1. La2ZrS5 (Pnma): r²SCAN+D3 calculated energy gap 1.42 eV
2. ZrCl2 (P-1, #2): r²SCAN+rVV10 shifted to the HSE06 gap calculated absorption onset relative to the band gap 0.05 eV, photon energy at which the direct absorption coefficient reaches 10 μm⁻¹ 1.10 eV, absorption coefficient at 589 nm from direct transitions 3.4 per μm, limiting efficiency of a 0.5-micrometre-thick solar cell based on the direct absorption spectrum 29.5 %
3. Zn4AuCa5 (P4/mmm, #123): r2SCAN meta-GGA g(EF) 0.63 per eV per atom
4. V6CN2 (P-31m, #162): r2SCAN meta-GGA crystallographic density Dx 6.08 g/cm^3, E_compound − E_competing phases 0 meV per atom, energy of cohesion 5.95 eV/atom, electronic DOS g(EF) 0.49 per eV per atom
5. Ti2RhS4 (C2/m, #12): r2SCAN meta-GGA imaginary part of the dielectric constant due to interband transitions at 3 eV 10, imaginary part of the dielectric constant due to interband transitions at 5 eV 7.8
6. hexagonal BN (P63/mmc, #194), palladium diffusing interstitially, neutral charge state: r2SCAN meta-GGA migration energy in the (0 0 1) plane 0.05 eV
7. Zr4PTe4 (C2/m): r²SCAN+rVV10 electric field gradient Vzz at P -1.22 ×10²¹ V/m², quadrupole asymmetry parameter for phosphorus 0.63
8. Ir2Ni8Cr (C2/m, #12): r²SCAN + spin-orbit coupling spin-only saturation magnetization μ₀M_s 0.17 T
9. Pm-3m HoMg(100) on Pnma SrV2O6(001): r²SCAN+rVV10 closest atomic contact across the interface 2.10 Å, interface dipole -1.54 eV
10. NpSc2CuO8 (C2/m, #12): r2SCAN meta-GGA density-of-states mass of conduction electrons 1.4 m_e, CB effective density of states at 300 K 4.2e+19 per cm³, energy separation to the next conduction band 0.15 eV, valence-band hole effective mass 2.9 m_e, hole density-of-states effective mass 4.8 m_e, valence band effective density of states Nv at 300 K 2.6e+20 per cm³
11. TiO2(101) (P42/mnm) grown on SrNb2O6(101) (P21/c): r²SCAN+rVV10 ideal work of separation (W_sep) 1.29 J m⁻², closest atomic contact across the interface 1.93 Å, interface dipole 0.40 eV
12. thiospinel Cr2CuS4: r2SCAN meta-GGA atomic volume 17.0 Å^3/atom [lab value: volume = 16.86 Å³/atom (diffraction)]
13. HfBaSi3O9 (P-6c2, #188), potassium incorporated on the barium sublattice: r²SCAN with HSE06 band edges (remark: further charges may be stable) photoluminescence linewidth at 300 K for recombination of a conduction-band electron with the defect in charge state 0 0.82 eV
14. KBr3 (R-3m, #166), neutral bromine vacancy defect (2-fold site), supercell of 32 atoms, under bromine-rich conditions: r²SCAN+D4 (remark: doubtful: it includes the strain energy of another functional's geometry) defect formation energy 1.53 eV
15. Al7Ni3Pt2Ir2 (P4/mmm, #123): MACE-MPA-0 (machine-learned potential) atomic volume 13.2 Å^3/atom
16. RuNaRbO4 (P21/m, #11): HSE06 hybrid DFT calculated minimum direct band gap 2.64 eV